formula, space group, case, method, remark, result, experimental value
BaSr2AlO4F, No. 140, "V_Sr center, under the most favorable growth conditions for the defect", r²SCAN with HSE06 band edges, further charges may be stable, defect formation energy at mid-gap -0.82 eV, -
SrMg6Sn2, No. 123, -, r²SCAN, -, shear modulus 25 GPa; elastic modulus 61 GPa, -
PdBi2/monolayer WSSe (Se side down) junction, -, -, r²SCAN+rVV10, -, unrelaxed interfacial cleavage energy 0.331 J m-2; out-of-plane spacing between the 2D layer and the electrode 3.619 angstrom; WF of the contact 3.813 eV; vacuum level (VL) shift due to the added sheet 0.861 eV, -
SrAl2O4, P21, -, r²SCAN, -, thermal expansion coefficient along the a axis at room temperature 2.8 ppm/°C; linear thermal expansion coefficient α_b at room temperature 10.7 ppm/°C; c-axis CTE at room temperature 9.1 ppm/°C, -
4H-silicon carbide, -, O_i-H_i complex, HSE, -, total magnetic moment in charge state +1 0 Bohr magnetons; total magnetic moment in charge state -1 0 Bohr magnetons, -
aluminum orthovanadate, No. 63, -, PBEsol+DMFT, -, calculated band gap 3.78 eV, -
Ru2FeSn, Fm-3m, -, r²SCAN, -, volume scaling exponent of the magnetic moment 0.53; bulk modulus 218 GPa, -
Sc4HfNi5, No. 123, -, r²SCAN, -, Bader volume averaged over Sc sites 10.9 Å³; Bader volume averaged over Hf sites 13.8 Å³; Bader volume averaged over Ni sites 19.9 Å³, -
MgNiO2, I41/amd, "(101) surface, ending in MgO over NiO", r²SCAN+U, -, occupied surface-state energy referenced to the valence band top 0.33 eV; E_CBM − E_SS (lowest unoccupied surface state) 0.77 eV; mean of the two principal surface stresses (tension positive) 1.9 N/m, -
LaTi2Al20 (111), No. 227, "terminated by 3 Al over TiAl3 and, on the other side, terminated by La over 3 Al", r²SCAN, -, average surface energy 1.15 J m-2; mean surface stress (f_xx + f_yy)/2 (tension positive) 2.1 N/m, -
K6O(AsO4)Cl, No. 216, -, r²SCAN, -, energy above the convex hull 46 meV per atom; cohesive energy 3.53 eV per atom; calculated density 2.32 g cm⁻³, -
Sb3O5F4, C2/c, -, r²SCAN+rVV10, -, spin polarization of the current (negative for minority spin) 0.00 %; √⟨v_F²⟩ 4.77 10⁵ m/s; smallest principal plasma frequency 1.65 eV; resistivity × mean free path (ρλ) 46.7 10⁻¹⁶ Ω m²; ρ_0λ along the optimal transport axis 36.9 10⁻¹⁶ Ω m²; ρ_0λ along the worst transport axis 89.9 10⁻¹⁶ Ω m², -
BaCaMnF7, No. 14, -, r²SCAN+U, -, magnitude of the Ca quadrupole coupling constant 2.56 MHz; highest NQR transition frequency for Ca 0.539 MHz; electric field gradient V_zz at Mn -6.73 ×10²¹ V/m²; EFG asymmetry parameter η at the Mn site 0.47; magnitude of the Mn quadrupole coupling constant 53.7 MHz; highest NQR transition frequency for Mn 15.5 MHz, -
Cr3Rh3Ir2, No. 71, -, r²SCAN, -, size of the spin moment per chromium atom with spin-orbit interaction included 2.75 Bohr magnetons; size of the spin moment per iridium atom with spin-orbit interaction included 0.40 Bohr magnetons; net μ_spin (SOC) 1.86 μB per formula unit, -
La2MnFeO6, No. 2, -, r²SCAN+U, -, Pugh's ductility index (B/G) 2.90; longitudinal sound velocity 6.06 km s⁻¹; v_t 2.94 km s⁻¹; v_m 3.31 km s⁻¹; θ_D 431 K; lower limit of lattice thermal conductivity 1.3 W/m·K, -
Ge(BF4)2, C2, -, r²SCAN and r²SCAN+rVV10, signs depend on the cell's orientation, electronic contribution to the Pockels coefficient r61 -0.10 pm/V; electronic contribution to the Pockels coefficient r41 -0.44 pm/V; electronic contribution to the Pockels coefficient r43 0.24 pm/V; electronic contribution to the Pockels coefficient r63 -0.43 pm/V; electronic contribution to the Pockels coefficient r32 0.22 pm/V; electronic contribution to the Pockels coefficient r22 -0.32 pm/V, -
Hf2NbRu3, No. 123, -, r²SCAN, -, 5d-projected electron count per Hf site in the occupied bands 2.9; normalized first moment of the occupied Hf 5d projected density of states about E_F -3.42 eV; 4d-projected electron count per Nb site in the occupied bands 4.0; normalized first moment of the occupied Nb 4d projected density of states about E_F -3.45 eV; 4d-projected electron count per Ru site in the occupied bands 7.3; normalized first moment of the occupied Ru 4d projected density of states about E_F -3.31 eV, -
Cu4Au2Al, No. 65, -, r²SCAN, -, "Drude plasma frequency 6.45 eV; v_F,rms 8.37 ×10⁵ m/s; bulk resistivity × electron mean free path 10.6 ×10⁻¹⁶ Ω m²; minimum plasma energy ħω_p 5.69 eV; plasma frequency along the direction where it is highest 7.16 eV; ρλ along the most favorable axis 8.97 ×10⁻¹⁶ Ω m²", -
Ni3VSe2S2, No. 35, -, r²SCAN, -, formation energy per atom -0.62 eV per atom, -
C24H12I4N2, No. 2, -, r²SCAN+rVV10, -, calculated band gap 2.07 eV, -
ilmenite-type magnesium metagermanate, No. 148, -, GGA-PBEsol, -, V/N 9.8 Å3/atom, volume = 9.67 Å³/atom (diffraction)
AlGeSe, R-3m, holes, HSE06 with spin–orbit coupling, -, (S²σ/τ)_max at room temperature 4.4 ×10¹⁰ W/(m K² s); (S²σ/τ)_max at T = 600 K 12 ×10¹⁰ W/(m K² s); (S²σ/τ)_max at T = 900 K 21 ×10¹⁰ W/(m K² s), -
Ba2WO3F4, No. 9, mobile electrons, HSE06 with spin–orbit coupling, -, absolute Seebeck coefficient S(T = 300 K) at doping level N = 1e+18 cm⁻³ -707 μV/K; absolute Seebeck coefficient S(T = 300 K) at doping level N = 1e+19 cm⁻³ -508 μV/K; absolute Seebeck coefficient S(T = 300 K) at doping level N = 1e+20 cm⁻³ -310 μV/K; absolute Seebeck coefficient S(T = 300 K) at doping level N = 1e+21 cm⁻³ -107 μV/K, -
Ti4ZnGa3 (102), No. 69, terminated by Ti4ZnGa3 over Ti4ZnGa3, r²SCAN, -, specific surface energy 1.73 J m-2, -
YPtAu2, No. 119, "neutral Y_Au center (site 2 of 2), 36-atom host supercell", r²SCAN, -, mean outward relaxation of the nearest neighbours around the defect 0.037 angstrom; displacement d_max of the most displaced host atom 0.162 angstrom, -
TiNbCP, No. 186, -, r²SCAN, -, spectral position of the reflectivity minimum 420 nm; R_min at the reflectivity dip 46 %, -
Sn5PbO8, No. 2, -, r²SCAN, doubtful: it includes the strain energy of another functional's geometry, formation energy per atom -1.40 eV per atom, -
Ca3In2Ga, No. 164, -, r²SCAN, -, elastic stiffness C11 83.3 GPa; elastic stiffness C12 22.9 GPa; elastic stiffness C13 11.6 GPa; elastic stiffness C33 95.2 GPa; elastic stiffness C44 21.2 GPa; elastic stiffness C14 13.9 GPa, -
Sc3Cu2Zn, P4/mmm, +0.5% uniaxial strain along [110], MACE-MPA-0 (machine-learned potential), -, V/N 17.8 Å3/atom, -
Gd3GaO6, Cmc21, -, "HSE06, on the structure from r²SCAN", -, high-frequency dielectric constant (HSE06) 3.81, -
2H-molybdenum ditelluride, No. 194, "ε_[11-20] = +0.5%, uniaxial", r²SCAN+rVV10, -, minimum optical phonon frequency ω_min at the Γ point (imaginary modes negative) 23.38 1/cm, -
GaAlSb2, P-4m2, Mg on Ga's site, DD-RSH-CAM, -, acceptor ionization energy (−1/0) 0.02 eV; (−1/0) acceptor level below the conduction band 1.14 eV, -